{"formula": "HfOS", "sg": "P213, #198", "case": "hafnium vacancy (VHf)", "xc": "r2SCAN with HSE06 band edges", "remark": "further charges may be stable", "(0/+2) transition level above the valence band [eV]": 1.49, "(0/+2) transition level below the conduction band [eV]": 2.52, "(-3/0) transition level above the valence band [eV]": 1.56, "(-3/0) transition level below the conduction band [eV]": 2.45, "(-4/-3) transition level above the valence band [eV]": 1.94, "(-4/-3) transition level below the conduction band [eV]": 2.07}
{"formula": "NiAs-type SnPt", "sg": "P63/mmc, #194", "xc": "PBEsol", "V/N [Å3/atom]": 20.0, "experimental value": "volume = 19.81 Å³/atom (diffraction)"}
{"formula": "TiLi2SiO5", "sg": "Pnma, #62", "xc": "r2SCAN", "magnetization M [μB per atom]": 0.00}
{"formula": "LaCu2Ge2", "sg": "I4/mmm", "xc": "r2SCAN", "EFG Vzz (La) [×10²¹ V/m²]": 2.51, "ηQ(La)": 0.00, "magnitude of the La quadrupole coupling constant [MHz]": 12.5, "frequency of the uppermost La NQR line [MHz]": 2.68, "EFG Vzz (Cu) [×10²¹ V/m²]": -1.13, "ηQ(Cu)": 0.00}
{"formula": "Fe2Mn7Hf3", "sg": "R-3m, #166", "xc": "r2SCAN", "EFG Vzz (Fe) [×10²¹ V/m²]": -4.95, "ηQ(Fe)": 0.32}
{"formula": "BaSr2GaO4F", "sg": "I4/mcm", "xc": "r2SCAN", "remark": "without LO-TO splitting", "maximum zone-center phonon frequency (no LO-TO splitting) [1/cm]": 659}
{"formula": "Li3PuTi2Se6", "sg": "C2/m", "xc": "r2SCAN", "density of states at the Fermi energy [per eV per atom]": 0.17}
{"formula": "YCaF5", "sg": "P21/c, #14", "xc": "r2SCAN+U", "magnetization M [μB per atom]": 0.00}
{"formula": "C18H16N2PtS2", "sg": "Cc", "xc": "HSE06", "calculated direct gap Eg^dir [eV]": 2.91, "calculated band gap with SOC [eV]": 2.81, "calculated Eg^dir (with SOC) [eV]": 2.82}
{"formula": "Al2BaSi2O8", "sg": "P-3, #147", "xc": "r2SCAN", "electronic contribution to the dielectric constant": 2.49, "ε_ion": 4.82, "index of refraction": 1.58, "double refraction": 0.007, "normal-incidence reflectivity from ε∞": 0.050, "electronic polarisability [Å³ per formula unit]": 15.1, "experimental value": "Al2BaSi2O8 (celsian, C2/c): refractive index = 1.59 (at 589 nm, mean over optical directions), size of the birefringence = 0.01 (at 589 nm)"}
{"formula": "Lu4Hf3O12", "sg": "P-1", "case": "interstitial Lu, in the growth that favours it most", "xc": "r2SCAN with HSE06 band edges", "remark": "further charges may be stable", "ΔEf(q = +3) with the Fermi energy at the VBM [eV]": -7.90, "ΔEf(q = +2) with the Fermi energy at the VBM [eV]": -3.38}
{"formula": "Ni6Be5B", "sg": "Cmmm", "xc": "r2SCAN", "imaginary part of the interband dielectric function at 3 eV": 10, "imaginary part of the interband dielectric function at 5 eV": 5.6}